{"compound": "Ti6Rh2Al", "space_group": "C2/m", "method": "r2SCAN meta-GGA", "field gradient Vzz (Rh) [×10²¹ V/m²]": 7.51, "field gradient's asymmetry (Rh)": 0.81, "field gradient Vzz (Al) [×10²¹ V/m²]": 1.73, "field gradient's asymmetry (Al)": 0.81, "quadrupole coupling size (Al) [MHz]": 6.12, "highest NQR line (Al) [MHz]": 1.67}
{"compound": "Ti3Ni4Sb4", "space_group": "I-42m", "system": "at 600 K", "method": "r2SCAN meta-GGA", "lattice thermal conductivity within one 100 nm grain (a) [W/(m K)]": 3.4, "lattice thermal conductivity within one 100 nm grain (b) [W/(m K)]": 3.4, "lattice thermal conductivity within one 100 nm grain (c) [W/(m K)]": 3.0}
{"compound": "AcMnO6Te", "space_group": "Cc, #9", "method": "r²SCAN+U", "nearest neighbours (Te–O) [Å]": 1.89, "nearest neighbours (Mn–O) [Å]": 1.93, "nearest neighbours (Ac–O) [Å]": 2.50}
{"compound": "Ru3Co on amorphous ZrO2", "method": "r2SCAN meta-GGA", "remark": "a learned potential made the glass", "work function of the parted electrode [eV]": 4.56, "unrelaxed work of separation [J/m²]": 2.13}
{"compound": "MgO", "space_group": "P42/mnm", "system": "-1.5% uniaxial strain along [110]", "method": "r2SCAN meta-GGA", "volume [Å³/atom]": 12.2, "experiment": "unstrained MgO (Fm-3m): volume = 9.44 Å³/atom (diffraction)"}
{"compound": "TiW2TaCo8", "space_group": "P3m1", "method": "EAM (force field)", "shear modulus (Hill average) [GPa]": 67.52, "Young's modulus (Hill average) [GPa]": 181.9, "elastic constant C11 [GPa]": 304.0, "elastic constant C12 [GPa]": 151.0, "elastic constant C13 [GPa]": 141.8, "elastic constant C33 [GPa]": 306.8}
{"compound": "Rb2LiNp3O12", "space_group": "R-3m", "method": "r2SCAN meta-GGA", "distance to the next valence band [eV]": 0.17}
{"compound": "AlCuNi", "space_group": "Cmcm, #63", "method": "r2SCAN meta-GGA", "lowest optical phonon at the zone centre (negative if imaginary) [cm⁻¹]": 82.63}
{"compound": "FeMg30O32V", "space_group": "P4/mmm, #123", "method": "r²SCAN+U", "energy above hull [meV/atom]": 15, "density [g/cm³]": 3.74}
{"compound": "ordered Hf2Ge0.5Si0.5", "space_group": "I422, #97", "method": "GGA-PBEsol", "lowest optical phonon at the zone centre (negative if imaginary) [cm⁻¹]": 101.1}
{"compound": "dhcp lanthanum metal", "space_group": "P63/mmc, #194", "method": "r²SCAN+D4", "volume [Å³/atom]": 36.7, "experiment": "volume = 37.42 Å³/atom (diffraction)"}
{"compound": "CrLu2O6", "space_group": "I-42m, #121", "system": "fixed Lu2MoO6 cell", "method": "r2SCAN meta-GGA", "lowest optical phonon at the zone centre (negative if imaginary) [cm⁻¹]": 75.72}